Simulation summary

We ran DFT-r2SCAN on HfTi$_2$Sn (P4/mmm) and found that its width of the hyperbolic region is 0.00 eV and its average interband contribution to Im(ε) in the 800–2500 nm range is 33. When Bi$_3$SnSe$_6$ (P2$_1$/m) is calculated with r2SCAN+rVV10, the free-carrier plasma frequency is 1.14 eV, the RMS Fermi velocity is 2.33 ×10⁵ m/s, the λ × ρ$_0$ is 95.9 ×10⁻¹⁶ Ω m², the lowest plasma frequency ω$_p$ is 0.34 eV, the maximum plasma energy ħω_p is 1.79 eV and the resistivity–mean free path product along the best axis is 41.1 ×10⁻¹⁶ Ω m². We ran DFT-r2SCAN on Sr$_7$In$_3$O$_2$ (Cmmm) ([100] axis strained uniaxially by -1%) and found that its d$_{max}$ from In to its first coordination shell is 3.822 Å and its average lateral strain is 0.276 %. We ran DFT-r2SCAN on Ni9Rh2Cu (P4/mmm) and found that its μ_Rh is 0.89 μ_B. We ran r2SCAN+SOC on SrCoAgP (P4/nmm) and found that its Co orbital moment for magnetization along the c axis is 0.008 μ_B and its orbital contribution to the Co magnetic moment with spins oriented along the a axis is 0.008 μ_B. We ran Boltzmann equation in r2SCAN on BaCaMgP2 (Cmc21) and found that its relative coherence contribution to the lattice thermal conductivity at 300 K (BTE, r2SCAN) is 4.36 %, its κ$_{ph}$ anisotropy ratio (max/min, 300 K, r2SCAN-BTE) is 1.78, its lowest principal lattice thermal conductivity at 300 K from the phonon Boltzmann equation with r2SCAN force constants is 2.05 W/(m K), its average relative linewidth ⟨Γ/ω⟩ at 300 K from the r2SCAN phonon Boltzmann equation is 1.65 % and its r²SCAN-calculated mean κ$_{ph}$ at 300 K is 2.76 W/(m K). When a neutral Na-on-Rb antisite defect ($\mathrm{Na_{Rb}}$) in CsRbNa$_2$Se$_2$ (P4mm) (24-atom host supercell) is calculated with r2SCAN0, the calculated maximum gap around the Fermi energy is 3.676 eV and the calculated HOMO-LUMO gap is 3.676 eV. When In$_5$Al$_7$N$_7$ (P3m1) is calculated with DFT-r2SCAN, the density is 5.21 g/cc, the cohesive energy (E$_{coh}$) is 4.89 eV per atom and the density of states at the Fermi level is 0.11 per eV per atom. We ran DFT-r2SCAN on CaTi$_2$Nb$_4$N$_{10}$ (Cm) and found that its ΔH$_f$ is -1.3 eV per atom. We ran DFT-r2SCAN on a neutral B monovacancy ($\mathrm{V_{B}}$) in BiGa$_2$Al(BO$_3$)$_4$ (C2) (Wyckoff 4c, x = 0.22, y = 0.28, z = 0.06, boron-rich) and found that its E$_{form}$ is 9.1 eV. We ran DFT-r2SCAN on Nb2VW3Mo6 (Immm) and found that its average QTAIM atomic volume of Nb is 14.0 Å^3, its average QTAIM atomic volume of V is 10.7 Å^3, its average QTAIM atomic volume of W is 18.0 Å^3 and its average QTAIM atomic volume of Mo is 16.2 Å^3. When wurtzite-stannite Cu$_2$MgSiS$_4$ is calculated with DFT-r2SCAN, the Fröhlich polaron binding energy E$_p$ (hole) is 39 meV and the Fröhlich binding energy for electrons is 18 meV. We ran DFT-r2SCAN on HfZrSi$_2$ (Amm2) and found that its resistivity–mean free path product along the worst axis is 26.2 ×10⁻¹⁶ Ω m². We ran r2SCAN+rVV10 on the Cd(0001)–BaO-terminated BaSnO$_3$(001) (cubic perovskite structure) interface and found that its interlayer distance at the interface is 2.93 Å. We ran DFT-r2SCAN on Ti$_8$Sb (I4/mmm) and found that its volume-specific absorption cross-section σ$_{abs}$/V of a small sphere in H₂O (400–700 nm) is 14 μm²/μm³ and its volume-specific absorption cross-section σ$_{abs}$/V of a small sphere in H₂O (700–1350 nm) is 4.4 μm²/μm³. We ran DFT (LDA) on Ruddlesden-Popper Ba2ZrO4 (I4/mmm) (at 12 GPa) and found that its mean atomic volume is 15 Å^3/atom. In the lab, Ba2ZrO4 (I4/mmm) at ambient pressure shows a volume of 17.16 Å³/atom (diffraction).